## PbTiO3 (space group R-3, rhombohedral)
r2SCAN shifted to the HSE06 gap with spin–orbit coupling results
zero-frequency electronic refractive index: 2.21
optical dielectric constant: 4.86
refractive index at 589 nm: 2.30
Δn(λ → ∞): 0.088
optical birefringence at 589 nm: 0.098
V-number: 16
measured: PbTiO3 (P4mm): refractive index = 2.668 (ceramic, at 633 nm, 300 K, ellipsometry), electronic permittivity = 6.25

## Rb3AsCl6 (space group P21/c, monoclinic)
r2SCAN+rVV10 shifted to the HSE06 gap results
zero-frequency electronic refractive index: 1.81
optical dielectric constant: 3.26
refractive index at 589 nm: 1.86
Δn(λ → ∞): 0.010
optical birefringence at 589 nm: 0.013
V-number: 19

## Ba2SrPbSe4 (space group P2/m)
r2SCAN+rVV10 shifted to the HSE06 gap results
zero-frequency electronic refractive index: 2.47
optical dielectric constant: 6.11
refractive index at 589 nm: 2.67
Δn(λ → ∞): 0.035
optical birefringence at 589 nm: 0.057
V-number: 9.1

## Ag2PtCl6 (space group R-3, rhombohedral)
r2SCAN+rVV10 shifted to the HSE06 gap results
zero-frequency electronic refractive index: 2.20
optical dielectric constant: 4.86
refractive index at 589 nm: 2.35
Δn(λ → ∞): 0.088
optical birefringence at 589 nm: 0.118
V-number: 8.4